As measured, Li2AgAl (F-43m) has a volume of 16.00 Å³/atom (diffraction). At the PET-OMAD-S (machine-learned potential) level, Li2AgAl in F-43m, no. 216 shows a mean atomic volume of 15.1 A^3/atom. At the r2SCAN+rVV10 level, Rb2PdH3 in Immm, no. 71 shows a mean atomic volume of 18.5 A^3/atom. According to r2SCAN, RaGaGe3H in R3m, no. 160 has a mean atomic volume of 22.9 A^3/atom. Measurements on AuI (P42/ncm) find a volume of 32.48 Å³/atom (diffraction). At the PET-OMAD-S+D3(BJ) (machine-learned potential) level, aurous iodide in F-43m, no. 216 shows a mean atomic volume of 31.2 A^3/atom. At the r2SCAN level, CuZr3Te6 in P31m (no spin) shows a mean atomic volume of 28.8 A^3/atom. According to r2SCAN+rVV10, Li2BaSrN2 in P-3m1, no. 164 has a mean atomic volume of 15.5 A^3/atom. As measured, unstrained Cu (Fm-3m) has a volume of 11.81 Å³/atom (diffraction). At the GFN1-xTB (tight binding) level, fcc copper (+0.8% biaxial strain in the (001) plane) shows a mean atomic volume of 14.0 A^3/atom. According to HSE06, calcium cyanate in R32, no. 155 has a mean atomic volume of 11.3 A^3/atom.